RbKCu2H4 (F-43m) by hybrid DFT (HSE06) => computed minimum direct band gap 3.783 eV, directional harmonic mean hole mass ⟨1/mh*⟩⁻¹ 0.701 mₑ
chalcopyrite MgSiN2 by evGW0@r2SCAN => computed minimum direct band gap 5.270 eV; vs expt.: MgSiN2 (Pna21): smallest direct gap = 6.35 eV (film, optical transmittance)
Si2CN4 (Aea2), +2.4% strain along [100], no Poisson relaxation by hybrid DFT (HSE06) => computed minimum direct band gap 5.906 eV, strain energy per atom 4.761 meV per atom, uniaxial stress (+ tensile, − compressive) 4.883 GPa
La2CdZnAs2O2 (P-4m2) by hybrid DFT (HSE06) => computed minimum direct band gap 1.706 eV, directional harmonic mean hole mass ⟨1/mh*⟩⁻¹ 0.355 mₑ
GeHf3O8 (P2/m) by DFT (r2SCAN) => computed minimum direct band gap 3.183 eV
MgCdSSe (Cm), (010)-oriented surface, 8.3 Å slab by HISS => computed minimum direct band gap 3.641 eV
Al3PAs2 (I-4m2), biaxially strained by +0.8% in the (110) plane by DFT (r2SCAN) => computed minimum direct band gap 2.164 eV
MgGa2S3Se (P1), on the lattice of CdGa2S3Se by r2SCANh => computed minimum direct band gap 3.603 eV
InSiTe3, atomically thin sheet, ε_biax = -1.5% in plane by GW (G0W0 from r2SCAN) => computed minimum direct band gap 1.990 eV
CO2 (Pa-3) by PBEsol+D3(BJ) => computed minimum direct band gap 6.791 eV
chalcopyrite AgAlS2 (I-42d) by PBE0 => computed minimum direct band gap 3.589 eV; vs expt.: band gap = 3.13 eV (single crystal, room-temperature gap)
Ga3AlBAs5 (Imm2) by hybrid DFT (HSE06) => computed minimum direct band gap 1.301 eV